How well do first-principles methods describe α-B2O3?

Band gap
- expt.: 9.0 eV (α, hexagonal)
- calculated, HSEsol: 8.44 eV
- calculated, r2SCAN+rVV10: 7.38 eV
- calculated, r2SCAN0: 9.90 eV
- calculated, DFT (r2SCAN): 7.35 eV
- calculated, r2SCAN+U: 7.35 eV
- calculated, DFT (LDA): 6.38 eV
- calculated, DFT-PBEsol: 6.34 eV
- calculated, GW (G0W0 from r2SCAN): 10.29 eV
- calculated, PW91: 6.47 eV
- calculated, vdW-DF-C09: 6.41 eV
- calculated, DFT-PBE: 6.32 eV
- calculated, hybrid DFT (HSE06): 8.46 eV
- calculated, PBE0: 9.18 eV
- calculated, GW (G0W0 from HSE06): 10.78 eV

Heat capacity at 300 K
- expt.: 62.93 J/(mol K) (heat capacity, α (hexagonal), single crystal)
- expt.: 62.8 J/(mol K) (heat capacity, hexagonal, 298 K)
- calculated, r2SCAN, quasi-harmonic to first order, at constant pressure, with the electrons' part, if any: 62.5 J/(K mol B2O3)
- calculated, a learned potential, quasi-harmonic to first order, at constant pressure, without any electrons' part, on a structure that the potential relaxed and DFT didn't: 62 J/(K mol B2O3)
- calculated, a learned potential, quasi-harmonic to first order, at constant pressure, on a structure that the potential relaxed and DFT didn't: 62 J/(K mol B2O3)

Volume
- expt.: 9.05 Å³/atom (diffraction)
- calculated, hybrid DFT (HSE06): 9.54 Å³/atom
- calculated, r2SCAN+U: 9.16 Å³/atom
- calculated, the RPA on the volume (on r2SCAN's orbitals): 9.06 Å³/atom
- calculated, DFT (r2SCAN): 9.14 Å³/atom
- calculated, PBE0: 9.5 Å³/atom
- calculated, PET-OMAD-S (machine-learned potential): 9.108 Å³/atom
- calculated, r2SCAN0: 9 Å³/atom
- calculated, vdW-DF-C09: 8.552 Å³/atom
- calculated, DFT-PBE: 9.304 Å³/atom
- calculated, HSEsol: 8.97 Å³/atom
- calculated, DFT (LDA): 8.514 Å³/atom
- calculated, MACE-MPA-0 (machine-learned potential): 10.18 Å³/atom
- calculated, DFT-PBEsol: 9.115 Å³/atom
- calculated, r2SCANh: 9.08 Å³/atom

Formation energy
- expt.: -1272 kJ/mol, or -2.637 eV/atom (formation enthalpy, hexagonal)
- expt.: -1273.5 kJ/mol, or -2.6398 eV/atom (formation enthalpy, hexagonal, 298 K)
- expt.: -1272.8 kJ/mol, or -2.6383 eV/atom (formation enthalpy, hexagonal, 298 K)
- calculated, r2SCAN0: -2.596 eV/atom
- calculated, r2SCANh: -2.566 eV/atom
- calculated, hybrid DFT (HSE06): -2.47 eV/atom
- calculated, DFT-PBEsol: -2.45 eV/atom
- calculated, r2SCAN+rVV10: -2.578 eV/atom
- calculated, r2SCAN+U: -2.632 eV/atom
- calculated, DFT (r2SCAN): -2.544 eV/atom
- calculated, the RPA on formation and cohesion (on r2SCAN's orbitals): -2.58 eV/atom
- calculated, HSEsol: -2.529 eV/atom
- calculated, MACE-MPA-0+D3(BJ) (machine-learned potential): -2.559 eV/atom
- calculated, DFT (LDA): -2.693 eV/atom
- calculated, PBE0: -2.469 eV/atom

Lattice constant a
- expt.: 4.336 Å
- expt.: 4.33 Å (hexagonal)
- calculated, DFT-PBEsol: 4.351 Å
- calculated, DFT (r2SCAN): 4.346 Å

Density
- expt.: 2.56 g/cm³ (B2O3-I (hexagonal))
- calculated, DFT-PBEsol: 2.536 g/cm³
- calculated, r2SCAN+U: 2.52 g/cm³
- calculated, r2SCAN+rVV10: 2.6 g/cm³
- calculated, DFT (r2SCAN): 2.53 g/cm³
- calculated, hybrid DFT (HSE06): 2.42 g/cm³
- calculated, derived from the RPA on the volume (on r2SCAN's orbitals): 2.55 g/cm³
- calculated, r2SCANh: 2.55 g/cm³
- calculated, r2SCAN0: 2.57 g/cm³
- calculated, HSEsol: 2.58 g/cm³
- calculated, PBE0: 2.43 g/cm³